DFT results

With DFT-PBEsol, we obtain for VSe (space group P63/mmc) (remark: not the ground state) a magnetic moment per atom of 1.0 Bohr magnetons per atom. With PET-OMat-S (machine-learned potential), we obtain for the B20 cobalt monosilicide(001) surface (d<sub>slab</sub> = 8.9 Å) a surface energy γ of 1.9 J m⁻². Calculations on CuGaSe2, doped with 10^17 cm⁻³ Mg, grown at 950 °C with anion share 1 and copper share 0.6 with VASP (PBEsol with hybrid band edges) (remark: a lower limit) yield a common logarithm of the solubility per cubic centimeter of 21.50. Calculations on SrPt<sub>3</sub>B<sub>2</sub> (space group P6/mmm) with DFT-r2SCAN yield a ΔE vs. competing phases of 139 meV atom⁻¹ and a DOS(E<sub>F</sub>) of 0.27 per eV per atom. With DFT-r2SCAN, we obtain for BaFe<sub>2</sub>OS<sub>2</sub> (space group Pmmn) a largest atomic magnetic moment of 2.89 Bohr magnetons, a J<sub>s</sub> of 0.00 T and a min(E<sub>non</sub>-FM) − E<sub>FM</sub> of -91 meV per magnetic atom. When it is measured, the ordered moment is 3.17 μB (for Fe, 1.8 K, neutron powder diffraction). Calculations on strontium nitride chloride (space group R-3m) with DFT-PBEsol yield a cell parameter a of 3.847 Å, a lattice parameter c of 20.92 Å, a D<sub>calc</sub> of 4.176 g/cm^3 and an average nearest-neighbor distance of 2.716 Å. As measured, it has a = 3.889, c = 20.898 Å (powder diffraction). Calculations on B<sub>8</sub>P<sub>7</sub>N (space group P3m1) with DFT-PBEsol yield a Vickers hardness predicted by an empirical model of 25.74 GPa, a polycrystalline longitudinal sound velocity of 11.58 km s⁻¹, a transverse wave speed c<sub>T</sub> in a polycrystalline solid of 7.473 km s⁻¹ and a Debye temperature derived from elastic moduli of 1105 K. With DFT-r2SCAN, we obtain for BeMoO4 (space group I-4) a magnetic moment per atom of 0.0 Bohr magnetons per atom. Calculations on Na<sub>2</sub>F (space group P-3m1) with DFT-PBEsol yield an electron-phonon resistivity at 300 K of 7 μΩ-cm. Calculations on fluorite-type cobalt disilicide (space group Fm-3m) (uniaxially strained by +2% along [110], zero transverse strain) with DFT-r2SCAN yield a computed band-gap energy of 0.0 eV. Calculations on L12 Ag<sub>3</sub>Au with DFT-PBE yield a density of states within about 0.2 eV of the Fermi energy of 0.260 states/eV per atom and a ⟨v<sub>F</sub>⟩ of 10.85 10⁵ m/s. Calculations on Sr2PNbTe6 (space group P-3m1) with DFT-PBEsol yield a formation energy from the elements of -0.6 eV atom⁻¹.